Nb3N2 in P-31m / r2SCAN meta-GGA / cell volume per atom: 12 Å3/atom
β-cristobalite silicon dioxide in I-42d, No. 122, under biaxial strain of +1.2% in the (100) plane / non-SCC DFTB (tight binding) / E(ε) − E(0): 1.491 meV/atom / average of the two in-plane principal stresses (tension taken as positive): 1.400 GPa
V3Al in Pm-3n / r2SCAN meta-GGA / size of the Al NMR quadrupolar coupling CQ: 1.33 MHz / highest ν_NQR(Al): 0.400 MHz
LaOI in P4/nmm / HSE06+D3 / calculated minimum vertical gap between the valence and conduction bands: 4.41 eV / calculated band gap in the presence of spin-orbit coupling: 4.04 eV / calculated density: 6.33 g/cm3 / E_compound − E_competing phases: -182 meV/atom [observed: optical gap = 4.82 eV (powder, diffuse reflectance edge)]
ZnInAlF6 in Imma, No. 74, mobile holes (h⁺) / r2SCAN + SOC (remark: The holes are so heavy that they may hop rather than move in bands, which the calculation assumes) / S at carrier concentration 1e+18 cm⁻³ and T = 600 K: 803 μV K⁻¹ / S at carrier concentration 1e+19 cm⁻³ and T = 600 K: 605 μV K⁻¹ / S at carrier concentration 1e+20 cm⁻³ and T = 600 K: 406 μV K⁻¹ / S at carrier concentration 1e+21 cm⁻³ and T = 600 K: 203 μV K⁻¹
Mn2Co2NiPtGa2 in P-4m2, No. 115 / r2SCAN meta-GGA / Vzz(Mn): 1.24 ×10²¹ V/m² / EFG asymmetry parameter η at the Mn site: 0.76 / size of the Mn NMR quadrupolar coupling CQ: 9.91 MHz / highest ν_NQR(Mn): 2.72 MHz / Vzz(Ni): -0.23 ×10²¹ V/m² / EFG asymmetry parameter η at the Ni site: 0.00
DyNiBi(100) in F-43m, No. 216, terminated by Ni over DyBi, from the bulk band edges / HSE06 hybrid DFT (remark: 4f levels left out) / surface electron affinity χ: 3.4 eV
Ba2TlNbO6 in Fm-3m / HSE06 hybrid DFT / calculated density: 7.488 g/cm3 / mean nearest-neighbour (NN) spacing: 2.199 Å / lattice parameter a: 8.399 Å / average Nb-site bond length (6 nearest neighbors): 1.974 Å
La2OI3 in C2/m, No. 12 / r2SCAN+rVV10 / number of interstitial electrons per formula unit: 0.10
Sm2Mn3Sb4S12 in P-1, No. 2 / r2SCAN meta-GGA / single-crystal elastic constant C11: 93.7 GPa / single-crystal elastic constant C12: 26.5 GPa / single-crystal elastic constant C13: 24.6 GPa / single-crystal elastic constant C22: 73.1 GPa / single-crystal elastic constant C23: 29.3 GPa / single-crystal elastic constant C33: 83.8 GPa
LaPdIn6 in P4/mmm, No. 123 / r2SCAN meta-GGA / In–In nearest-neighbor distance: 2.69 Å / first-neighbor distance r(Pd–In): 2.79 Å / first-neighbor distance r(La–In): 3.59 Å
CuGeSbTe in R3m, No. 160 / DFT (PBEsol) / C13: 35.93 GPa / C33: 103.9 GPa / C44: 21.40 GPa / ν_VRH: 0.334 / polycrystalline longitudinal elastic wave velocity vl: 3.801 km s⁻¹ / vt (polycrystal): 1.897 km s⁻¹
R-3m KPrO2(10-14) on P21/c Sr2B2O5(001) / r2SCAN+rVV10 / ideal work of separation: 1.00 J/m² / smallest cross-interface atomic separation: 2.51 Å / interface dipole: -0.33 eV
Cd2TeSe in I-42d / GW (G0W0@r2SCAN) / calculated E_gap: 1.7 eV
FrLa2CuS4 in Cmcm / r2SCAN+rVV10 / E_above_hull: 0.0 meV/atom / calculated density: 5.27 g/cm3 / ΔHf (incl. SOC): -1.943 eV per atom
Ir2MnAl in P4/mmm, No. 123 / r2SCAN meta-GGA / Drude plasma frequency: 4.34 eV / √⟨v_F²⟩: 4.83 ×10⁵ m/s / ρ0 × λ: 13.8 ×10⁻¹⁶ Ω m² / plasma frequency along the direction where it is lowest: 4.06 eV / maximum Drude plasma frequency: 4.47 eV / resistivity × MFP along the best axis: 13.4 ×10⁻¹⁶ Ω m²
4H-silicon carbide, Cd incorporated on the Si sublattice (site 2 of 2), 1 of 16 replaced / HSE06 hybrid DFT (remark: doubtful: it includes the strain energy of another functional's geometry) / ΔE_sub: 6.6 eV
RbK3Pt2As2 in Pm, No. 6 / HSE06 hybrid DFT / calculated E_gap: 0.0 eV
LaYO3(100) grown on NdOCl(001) / r2SCAN+rVV10 with HSE06 band edges (remark: 4f levels left out) / VBO (LaYO3 relative to NdOCl): 1.51 eV / CBO (LaYO3 relative to NdOCl): 1.92 eV
Cs2Pb2Cl5F in Amm2, No. 38 / r2SCAN+rVV10 / cell volume per atom: 32 Å3/atom
Ca6Pt5Ag in Cmmm, No. 65 / r2SCAN meta-GGA / single-crystal elastic constant C11: 117 GPa / single-crystal elastic constant C12: 46.7 GPa / single-crystal elastic constant C13: 54.0 GPa / single-crystal elastic constant C22: 115 GPa / single-crystal elastic constant C23: 53.0 GPa / single-crystal elastic constant C33: 109 GPa
Ni2PdNpO8 in Cmmm, No. 65 / r2SCAN+U / average Bader volume of Ni: 8.1 Å³ / average Bader volume of Pd: 10.7 Å³ / average Bader volume of Np: 13.7 Å³ / average Bader volume of O: 11.6 Å³
Cd5Zn3S7Se in P3m1, No. 156, neutral Cd-site vacancy (site 3 of 5), 48-atom supercell, referenced to the pure elements / DFT-LDA (remark: doubtful: it includes the strain energy of another functional's geometry) / formation energy E_f: 4.1 eV
MgNi5Be4 in P4/mmm, No. 123 / r2SCAN meta-GGA / calculated density: 6.11 g/cm3 / E_compound − E_competing phases: 24 meV/atom / cohesive energy: 4.39 eV per atom / N(EF): 0.30 per eV per atom